At the DFT-PBEsol level, Pd₆Ge₂Si [P6̄, no. 174] shows a volume of 14.5 Å³ per atom.
At the PET-OMAD-S (machine-learned potential) level, ordered Ga₀.₅Al₀.₅Sb [I4̄2d, no. 122] shows a bulk modulus of 48 GPa.
According to DFT-PBE, Al at the Si position (site 2 of 3) in ordered Ge₁.₅Si₁.₅N₄ [Pm, no. 6] (1 out of 6) (remark: doubtful: the moment doesn't fit the electron count, so bands are partly filled on this k-mesh) has a calculated widest gap near the Fermi level of 2.898 eV and a calculated gap between filled and empty levels of 0.000 eV.
At the r2SCAN, of the electrons alone, at long wavelengths level, NaIOF₄ [I4, no. 79] shows a refractive index of 1.356 and a birefringence of 0.062.
According to DFT-PBEsol, Mg₂CaAs₂ [P3̄m1, no. 164] (external pressure of 1 GPa) has a lattice constant a of 4.315 Å, a lattice constant c of 6.987 Å, a density of 3.516 g/cm³, a mean distance to the nearest neighbour of 2.707 Å, a shortest distance from As to its first shell of neighbours of 2.627 Å and a longest distance from As to its first shell of neighbours of 3.026 Å. As measured, Mg2CaAs2 (Al2CaSi2 type, P-3m1) at ambient pressure has a density of 3.4 g/cm³ (X-ray density). As measured, Mg2CaAs2 (P-3m1) at ambient pressure has a = 4.34, c = 7.13 Å (diffraction).
At the DFT-HSE06 level, BaI4 [Cmcm] shows a calculated band gap of 2.13 eV.
At the DFT-r2SCAN level, YLaSiI [P3m1, no. 156] shows a volume of 31.4 Å³ per atom.
According to DFT-PBEsol, KTaO3 [Pm-3m] (at 10 GPa) has a lowest optical phonon at the zone centre (negative if imaginary) of 129.1 cm⁻¹.
According to r2SCAN+U+rVV10, MoTlCl₆ [R3̄m, no. 166] (remark: the magnetic order is undecided) has a net magnetic moment of 0.12 μB per atom.
According to DFT-r2SCAN, FeNa₂SiSe₄ [I4̄, no. 82] has a density of 3.57 g/cm³, an energy above competing phases of 43 meV/atom and a cohesive energy of 3.52 eV/atom.
At the DFT-r2SCAN level, SrC₂-II shows a net magnetic moment of 0.00 μB per atom.
According to PET-OMat-S (machine-learned potential), WTiN₂ [P6̄m2, no. 187] (remark: without LO-TO splitting) has a highest zone-center phonon frequency of 620 cm⁻¹.
At the DFT-r2SCAN level, K₂Te [Fm3̄m, no. 225] (uniaxial strain ε = +2% along [001]) shows a mean electron effective mass of 0.32 electron masses.
At the a learned potential, on a structure that the potential relaxed and DFT didn't level, FeBO₃ [Cmcm, no. 63] shows a volume by a learned potential, on a structure that it relaxed and DFT didn't of 9.27 Å³ per atom, a formation energy by a learned potential, on a structure that it relaxed and DFT didn't of -2.181 eV per atom and an energy above rivals by a learned potential, on a structure that it relaxed and DFT didn't of 53 meV per atom. In experiments on FeBO3 (R-3c), the volume is 8.95 Å³/atom (diffraction).
At the DFT (LDA) level, InScO₃ [P6₃/mmc, no. 194] shows a static dielectric constant of 15.8.
At the PET-MAD-S 1.6 (machine-learned potential) level, B2 RuZr [Pm3̄m, no. 221] (+3% isotropic strain within the (001) plane) shows a volume of 18.4 Å³ per atom. Experiment gives unstrained RuZr (Pm-3m) a volume of 17.16 Å³/atom (diffraction).
At the DFT-HSE06 level, ScCd₂CsTe₄ [P3m1, no. 156] shows a calculated least direct gap of 2.05 eV.
According to DFT-PBEsol, CdTe (+0.5% isotropic strain within the (001) plane) has a density of 5.805 g/cm³, a mean distance to the nearest neighbour of 2.815 Å, a shortest distance from Te to its first shell of neighbours of 2.815 Å, a longest distance from Te to its first shell of neighbours of 2.815 Å and a strain normal to the (001) plane of -0.681 %. In experiments on unstrained CdTe (zincblende, F-43m), the density is 5.8 g/cm³ (300 K).
According to RPBE, Pb₂Si [Fm3̄m, no. 225] has a density of states within about 0.2 eV of the Fermi level of 0.392 states/eV per atom and a mean Fermi velocity of 6.983 10⁵ m/s.
At the r2SCAN+rVV10 level, LaPSeS₃ [P2₁/c, no. 14] shows a change of the mean refractive index with pressure of 41.59 10⁻³ per GPa, a largest stress-optic coefficient of 21.18 per TPa, a largest acousto-optic figure of merit for longitudinal sound of 98.76 10⁻¹⁵ s³/kg and a largest Brillouin figure n⁷p²/ρv of 1797 10⁻⁹ m² s/kg.
According to r2SCAN+rVV10, Mo₃RbO₉ [P6/mmm, no. 191] has a density of 4.83 g/cm³, an energy above competing phases of 18 meV/atom, a cohesive energy of 5.60 eV/atom and a states at Fermi level of 0.11 per eV per atom.
At the VASP (HSE06 on PBE+U geometries) level, the C impurity in a 10 nm Ga₂₀In₁₆N₃₆ layer shows a level above the valence edge of 0.9187 eV, a barrier to electron capture of 0.160 eV, a log10 of the SRH lifetime of -8.31 s and an internal quantum efficiency at 1000 A/cm² of 30.6 %.
According to PET-MAD-S 1.6 (machine-learned potential), ZnCa₂N₂ [I4/mmm, no. 139] (+0.8% isotropic strain within the (001) plane) has an energy relative to the unstrained cell of 1.075 meV/atom and a mean in-plane stress, positive in tension of 1.324 GPa.
At the DFT-HSE06 level, hexagonal diamond Si [P63/mmc] shows a calculated smallest direct gap of 1.718 eV. Measurements on Si (Fd-3m) find a smallest direct gap of 3.4 eV (298 K, at Γ).
According to r2SCANh, rock-salt BaS [Fm-3m] has a calculated smallest direct gap of 3.220 eV. As measured, it has a smallest direct gap of 3.94 eV (NaCl type, single crystal, 2 K, direct gap at X point).
At the PBEsol with the coupling to phonons level, Hf₂NS [P6₃/mmc, no. 194] shows a Sommerfeld coefficient γ of 6.14 mJ/(mol K²).
At the DFT-PBE level, Li₂O [Fm3̄m, no. 225] (external pressure of 10 GPa) shows a volume of 7.5 Å³ per atom. In experiments on Li2O (Fm-3m) at ambient pressure, the volume is 8.18 Å³/atom (diffraction).
According to DFT-HSE06, LiBeF3 [R3c] has a calculated band gap of 10.00 eV.
According to HSE06@PBE, a sheet of Sn2SSe [Pmc21] (1 layer) has a calculated smallest direct gap of 1.816 eV.
According to DFT (LDA), Cr₃Ge [Pm3̄n, no. 223] has a volume of 11.3 Å³ per atom.
According to DFT-r2SCAN, Pt2ZrIn [Fm-3m] has a volume of 18.1 Å³ per atom.
According to DFT-r2SCAN, GaIrOsZr [F4̄3m, no. 216] has an energy above competing phases of 96 meV/atom.